Volume: calculated and measured

Ba2P2O7 (Pnma): calculated: r²SCAN 16.51 Å³/atom; r2SCAN+rVV10 16.23 Å³/atom | expt.: 16.33 Å³/atom (298 K, diffraction); 16.36 Å³/atom (296 K, diffraction)
C2H7N4SBr (P-1): calculated: r2SCAN+rVV10 10.84 Å³/atom | expt.: 11.47 Å³/atom (295 K, diffraction)
CeBS3 (Pna21): calculated: r²SCAN 20.79 Å³/atom | expt.: 20.45 Å³/atom (298 K, diffraction)
Ba2Mg(BO3)2 (R-3m): calculated: r2SCAN+D4 12.34 Å³/atom; LDA 11.85 Å³/atom; r²SCAN 12.45 Å³/atom; HSE 12.49 Å³/atom; GGA-PBEsol 12.19 Å³/atom | expt.: 12.38 Å³/atom (diffraction)
maleevite (BaSi2B2O8): calculated: r²SCAN 11.67 Å³/atom | expt.: 11.57 Å³/atom (diffraction)
AgPO3 (P21/c): calculated: r²SCAN 13.22 Å³/atom; r2SCAN+rVV10 12.88 Å³/atom | expt.: 13.11 Å³/atom (diffraction)
HoZn2 (Imma): calculated: GGA-PBE 19.83 Å³/atom; r²SCAN 19.27 Å³/atom | expt.: 19.98 Å³/atom (diffraction); 19.97 Å³/atom (diffraction)
zinc-blende ZnPo: calculated: LDA 30.77 Å³/atom; GGA-PBEsol 30.98 Å³/atom; r²SCAN 31.64 Å³/atom; r2SCAN+SOC 32.08 Å³/atom; HSE 32.06 Å³/atom | expt.: 31.39 Å³/atom (diffraction)
C10H6F4O4 (P21/c): calculated: r2SCAN+rVV10 9.83 Å³/atom | expt.: 10.75 Å³/atom (296 K, diffraction)
Pb7Cl2F12 (P-6): calculated: r²SCAN 17.22 Å³/atom | expt.: 17.36 Å³/atom (diffraction); 17.32 Å³/atom (diffraction)
Tl2Ca3O6 (Pbam): calculated: r²SCAN 14.12 Å³/atom | expt.: 14.08 Å³/atom (diffraction)
CsCrUO6(OH)·H2O (P21/c): calculated: r²SCAN 15.32 Å³/atom | expt.: 15.07 Å³/atom (296 K, diffraction)